Simulation summary

At the r²SCAN level, LaNiCu2Zn (space group Imm2, No. 44) shows a volume of 17 Å³ per atom.
According to HSE, VPd2 (space group Immm, No. 71) has a volume of 14 Å³ per atom. Measurements on it find a volume of 14.18 Å³/atom (diffraction).
According to AM05, RbLiTlSb (space group R3m) has a volume of 34 Å³ per atom.
According to r²SCAN, RbFeTiS3 (space group Cmcm, No. 63) has a volume of 22 Å³ per atom.
According to r²SCAN, Sc12Ni6Si (space group Im-3, No. 204) has a volume of 19 Å³ per atom.
At the PET-MAD-S 1.6 (machine-learned potential) level, NaAgF2 (space group P2_1/m, No. 11) shows a volume of 13 Å³ per atom.
At the r²SCAN level, LaYO3 (space group P2_1/m, No. 11) shows a volume of 19 Å³ per atom.
At the r²SCAN level, P2Se5 (space group P-1) (no spin) shows a volume of 30 Å³ per atom. Measurements on P2Se5 (P21/c) find a volume of 26.97 Å³/atom (295 K, diffraction).